## ScBi3As4 (Pm)
r²SCAN+rVV10 results
net magnetic moment μ: 0.0 μB/atom

## PdNi2Al (#123), at 5 GPa
HSE12 results
remark: doubtful: the cell isn't fully relaxed
net magnetic moment μ: 0.2 μB/atom

## double perovskite Ba2MnReO6
r²SCAN+U results
net magnetic moment μ: 0.4 μB/atom
observed: saturation moment per atom = 0.391 μB

## YCo2GeN (#63)
r2SCAN results
net magnetic moment μ: 0.0 μB/atom

## L21 MnCo2Al
LDA results
net magnetic moment μ: 1.0 μB/atom
observed: saturation moment per atom = 1 μB

## O1-NiO2 (#164)
r²SCAN+U+rVV10 results
net magnetic moment μ: 0.0 μB/atom

## BaPdSc2O6 (#62)
r2SCAN results
net magnetic moment μ: 0.0 μB/atom

## NiAu2In (#123), on the lattice of PdAu2In
LDA results
net magnetic moment μ: 0.0 μB/atom

## ilmenite CdSnO3 (#148)
r²SCAN+rVV10 results
net magnetic moment μ: 0.0 μB/atom

## CsMnP (#129)
r²SCAN+rVV10 results
net magnetic moment μ: 0.0 μB/atom

## LaHfNi10 (Pmmm)
r2SCAN results
net magnetic moment μ: 0.3 μB/atom

## Nd2CoRuSi2 (#115)
r2SCAN results
remark: 4f moments left out
net magnetic moment μ: 0.0 μB/atom

## Zr2Co6B (Fm-3m)
r2SCAN results
net magnetic moment μ: 0.3 μB/atom

## CsCu2F4 (#88)
r2SCAN results
net magnetic moment μ: 0.1 μB/atom

## Sr3HfO5 (#2)
r2SCAN results
net magnetic moment μ: 0.0 μB/atom

## triclinic Mn4Al11
r2SCAN results
net magnetic moment μ: 0.1 μB/atom

## CaAmO(BO3) (#62)
r2SCAN results
net magnetic moment μ: 0.9 μB/atom

## NbV2Se4S2 (#156)
r²SCAN+rVV10 results
net magnetic moment μ: 0.1 μB/atom

## half-Heusler NbCoSb
r2SCAN results
net magnetic moment μ: 0.3 μB/atom

## Fe2ScF9 (#164)
r²SCAN+U results
net magnetic moment μ: 0.0 μB/atom

## NiHfBr6 (#163)
r²SCAN+U+rVV10 results
net magnetic moment μ: 0.0 μB/atom

## SrCr2O5 (#11)
LDA results
net magnetic moment μ: 0.0 μB/atom

## Mn3TiN4 (Pm-3m)
r2SCAN results
net magnetic moment μ: 0.4 μB/atom

## Y2MoO5 (#87)
r2SCAN results
net magnetic moment μ: 0.0 μB/atom